First-principles data

| Crystal | Symmetry | Case | expt. | Method | Remark | Computed minimum vertical band gap [eV] |
|---|---|---|---|---|---|---|
| B3 aluminum arsenide | - | -3% (001) biaxial strain | unstrained AlAs (F-43m): smallest direct gap 3.1 eV (0 K, at zone centre) | GLLB-SC | - | 3.275 |
| bcc argon | - | - | Ar (solid, Fm-3m): band gap 14.3 eV (solid, not at room temperature) | PBEsol+D3(BJ)-ATM | - | 8.558 |
| ZnAlAsS | R3m | (11-20) surface, 3.9 Å film | - | DFT (PBEsol) | - | 2.656 |
| trigonal silicon phosphide | P-3m1, no. 164 | -1% (0001) biaxial strain | unstrained SiP (Cmc21): band gap 1.71 eV | DFT-LDA | doubtful: the gap is so narrow that the bands may be crossed or inverted | 1.858 |
| Mg2Sn3O8 | C2/m | on the lattice of Mg2Ru3O8 | - | r2SCAN+D3(BJ)-ATM | - | 3.855 |
| cubic beryllium telluride | F-43m, no. 216 | [110]–[001] shear strain: +6.75% | unstrained BeTe (F-43m): smallest direct gap 4.2 eV | DFT-LDA | - | 2.779 |
| tetragonal Pb5S4Se | I4/mmm, no. 139 | - | - | HISS | - | 0.921 |
| monoclinic YAu3O6 | C2/m, no. 12 | - | - | HSE06 hybrid DFT | - | 2.634 |
| SeO2 | Fdd2 | - | - | r2SCAN meta-GGA | - | 3.703 |
| trigonal AlBNP | P3m1, no. 156 | +1.5% (0001) biaxial strain, out-of-plane dimension fixed | - | GLLB-SC | - | 2.149 |
| orthorhombic InGa4AlP6 | Pmm2, no. 25 | +3% axial strain in the [001] direction | - | B3PW91 | - | 2.686 |
| tetragonal LaRhGeO | P4/nmm, no. 129 | (100) face, 8.2-Å-thick slab | - | GAM | doubtful: the gap is so narrow that the bands may be crossed or inverted | 0.397 |